IIrTh (P3̄m1) by r2SCAN+rVV10 → energy of formation -1.12 eV/atom
B₂Be₃Si (I4̄2d) by GGA-PBE → calculated band gap 0.06 eV
KO₁₀V₄ (C2/m) by r2SCAN+U (remark: the magnetic order is undecided) → largest atomic moment 0.29 μB, magnetisation 0.06 T, size of the spin polarisation at Fermi level 100 %, lead of parallel spins over the best other order 0.0 meV per magnetic atom
GePrSc (I4/mmm) by GGA-PBE (remark: 4f moments left out) → net moment 0.26 μB/atom; vs experimental value: saturation moment per atom 0.7833 μB (polycrystal, 2 K, magnetization)
AlBN₂ (Pm), +3.6% [010]/[100] shear strain by rev-vdW-DF2 → calculated smallest direct gap 3.023 eV
Dy3Ni6Al2 (Im-3m) by r²SCAN → energy of formation -0.56 eV/atom
calcite-type GaBO3 (R-3c) by PET-OMat-S (machine-learned potential) → mean lattice thermal conductivity at 300 K 12.40 W/(m K), lattice thermal conductivity across the c axis at 300 K 11.80 W/(m K), lattice thermal conductivity along the c axis at 300 K 13.61 W/(m K), mean lattice thermal conductivity at 300 K with a single isotope of each element 12.63 W/(m K)
In3CrO6 (R3) by r2SCAN+U → calculated least direct gap 1.36 eV
BScSi (P6̄m2) by PBEsol, quasi-harmonic to first order → mean linear thermal expansion at 300 K by PBEsol 8.7 10⁻⁶/K, mean linear thermal expansion from 300 to 1000 K by PBEsol 10.3 10⁻⁶/K, mean Grüneisen parameter at 300 K by PBEsol 1.47
HfTiCN (P3m1) by GGA-PBEsol → phonon-limited resistivity at 300 K 33.2 μΩ cm
1T-CoTe₂ by linear response in PBEsol → electron-phonon coupling λ 0.48
Bi₂GeTe₄ (R3̄m), nanosheet, 1 ML by rev-vdW-DF2 → cleavage energy 0.30 J/m2
Cl₃Cs₂ISn (Cm) by r²SCAN → electronic permittivity by r2SCAN 3.60
AgNa₃S₂ (Ibam) by GGA-PBE → net moment 0.00 μB/atom
KO₆ScSn₂ (Pmm2), biaxial ε∥ = -1.5%, (010) plane by GGA-PBE (remark: doubtful) → hole mass (harmonic mean over directions) 2.946 m_e
InAl3P4 (R3m) by PET-OMAD-S (machine-learned potential) (remark: without LO-TO splitting) → top optical phonon 451 cm-1
B₂PSb (P4̄m2), under 4 GPa by PET-OMat-S (machine-learned potential) → volume 14.3 Å³/atom
α-ClCs (Pm3̄m), under 1.5 GPa by GGA-PBEsol → birefringence (extraordinary less ordinary index) 0.000
Li2AlCrO4 (P2/m), double counting: following, kelvin: 600 by PBEsol+DMFT at 600 K, paramagnetic → gap of the paramagnet by DMFT 2.7 eV, paramagnet's largest lasting local moment along one axis by DMFT 2.9 μB, largest instantaneous local moment along one axis by DMFT 3.05 μB
ordered YSc₀.₅Al₀.₅N₂ (R3̄m) by WC → calculated band gap 0.20 eV
C11b PdTi₂, under biaxial strain of +1.5% in the (001) plane, other dimensions fixed by MEAM (force field) (remark: doubtful: it relaxed to a cell whose proportions differ from the given one's by over 8%; without LO-TO splitting) → top optical phonon 254 cm-1
Al₂GeP₄Zn (P222₁) by r2SCAN+rVV10 → volume 20.1 Å³/atom
Cs2SnF6 (P-3m1) by HSE → energy of formation -2.86 eV/atom
CdI2-type PtSe₂, nanosheet, 3-layer-thick film by rev-vdW-DF2 → cleavage energy 0.42 J/m2